Calculated properties

BaSrRuO4 (space group I4mm) by DFT-r2SCAN => mean Bader effective charge QB of Ba 1.54 e, mean Bader effective charge QB of Sr 1.61 e, mean Bader effective charge QB of Ru 1.80 e, mean Bader effective charge QB of O -1.24 e
Nb4RuTa3 (space group P4/mmm) by DFT-r2SCAN => mean Bader effective charge QB of Ta -0.06 e, mean Bader effective charge QB of Nb 0.35 e, mean Bader effective charge QB of Ru -1.21 e
MgZrAu2 (space group Fm-3m) by DFT-r2SCAN => atomic volume 18.7 Å^3/atom
F5Nb (space group Pnma) by r²SCAN+rVV10 => mean Bader effective charge QB of Nb 3.14 e, mean Bader effective charge QB of F -0.63 e
Co3Pd (space group P63/mmc) by PBEsol+DMFT at 600 K with a fixed double counting => magnetic-ion PDOS normalized to the total DOS at the poorer DMFT gap edge (0 when the gap is absent or determined by a wide band) 0.00 %, site-averaged persistent magnetic moment μ_Co in DMFT 1.10 Bohr magnetons
EuPdSb (space group Pnma) by DFT-r2SCAN => elastic modulus c11 104 GPa, elastic modulus c12 41.9 GPa, elastic modulus c13 50.6 GPa, elastic modulus c22 140 GPa, elastic modulus c23 68.9 GPa, elastic modulus c33 125 GPa
rock-salt AsTm (space group Fm-3m) by revTPSS => atomic volume 23.0 Å^3/atom [measured: volume = 23.28 Å³/atom (diffraction)]
MnO24P6Sb3 (space group P1) by r²SCAN+U shifted to the HSE06 gap => n (λ = 589 nm, E at 57° to b) 1.64, principal index of refraction at λ = 589 nm with vibration direction 17° from c 1.67, refractive index n at 16° from [100] (λ = 589 nm) 1.68
BaSr3F8 (space group Pm-3m) by DFT-r2SCAN => F_vib(50 K) 38 meV/atom, F_vib(100 K) 36 meV/atom, F_vib(200 K) 21 meV/atom, F_vib(298 K) -4 meV/atom, F_vib(600 K) -122 meV/atom, F_vib(1000 K) -337 meV/atom
K5AuAs2 (space group P63/mmc), holes by HSE06 with spin–orbit coupling => thermoelectric power (TEP) at 900 K with doping of 1e+18 per cubic centimetre -67 μV K⁻¹, thermoelectric power (TEP) at 900 K with doping of 1e+19 per cubic centimetre 579 μV K⁻¹, thermoelectric power (TEP) at 900 K with doping of 1e+20 per cubic centimetre 404 μV K⁻¹, thermoelectric power (TEP) at 900 K with doping of 1e+21 per cubic centimetre 201 μV K⁻¹
KS2Sc (space group P-3m1) by DFT-PBEsol => formation energy -1.79 eV atom⁻¹
Ru2Ta6Ti (space group C2/m) by DFT-r2SCAN => partial DOS of Ti 3d states at EF per eV and Ti atom 0.61, partial DOS of Ta 5d states at EF per eV and Ta atom 0.58, partial DOS of Ru 4d states at EF per eV and Ru atom 0.22
Rh5IrS8 (space group F-43m) by DFT-r2SCAN => bare Drude plasma energy 3.00 eV, energy of the lowest plasmon mode 5.87 eV, opaque-surface solar absorptance α_sol 48 %, T_vis of a 10 nm film 26 %, average interband dielectric loss factor ε″ over the 800–2500 nm band 14
AlCoNi2 (space group I4/mmm) by DFT-r2SCAN => lightness (L*) 83, CIELAB a* 0.00, CIE b* 1, CIELAB chroma 1
SbNbO4 (space group Cmc21), +1.6% biaxial strain in the (001) plane by DFT-r2SCAN => strain-induced change in total energy 4.894 meV/atom, mean biaxial stress (tension positive) 3.479 GPa
TaTiVN3 (space group P3) by DFT-HSE06 (remark: doubtful: it includes the strain energy of another functional's geometry) => formation energy -1.27 eV atom⁻¹
CeFr2I6Na (space group Fm-3m) by r²SCAN+U => spin splitting between the valence band edges 0.55 eV, energy separation between the spin-up and spin-down conduction band minima 0.91 eV
SnP2O7 (space group P21/c) by DFT-r2SCAN => E above hull 0.0 meV/atom, crystal binding energy relative to isolated atoms 5.23 eV atom⁻¹, mass density 3.55 g cm⁻³, SOC-corrected formation energy -2.233 eV atom⁻¹
BaSrAs2 (space group P-62m) by r²SCAN+rVV10 => band gap pressure coefficient 8.7 meV/GPa, calculated change in band gap per unit volumetric strain -0.36 eV, calculated volume deformation potential of the minimum direct band gap 0.47 eV, K 41.3 GPa
CuCoP2O7 (space group P1) by r²SCAN+U => elastic modulus c44 68.4 GPa, elastic modulus c55 52.0 GPa, elastic modulus c66 72.6 GPa, elastic modulus c14 -6.3 GPa, elastic modulus c15 30.8 GPa, elastic modulus c16 25.4 GPa
AlCu7La2Zn2 (space group P2/m) by DFT-r2SCAN => spectral extent of optical hyperbolicity 0.00 eV, average interband dielectric loss factor ε″ over the 800–2500 nm band 50
Ti3Si (space group P42/n), at 600 K by DFT-r2SCAN (remark: metallic, and in good metals electrons carry most of the heat; the lattice part leaves out scattering by electrons, so may be too high) => grain-interior phonon thermal conductivity parallel to a at 100 nm grain size 2.7 W/mK, κL ∥ b (within one 100 nm grain) 2.7 W/mK, phonon thermal conductivity in the c direction inside one 100 nm grain 3.8 W/mK
Ag3AsSe4 (space group Pmn21) by r²SCAN+rVV10 => ΔE(VB1–VB2) 0.00 eV
hcp Au, (11-20) surface, 7.2 Å film by DFT (LDA) (remark: doubtful: it includes the strain energy of another functional's geometry) => γ_surf 1.66 J/m² [measured: Au (Fm-3m): mean surface energy = 1.39 J/m² (polycrystal)]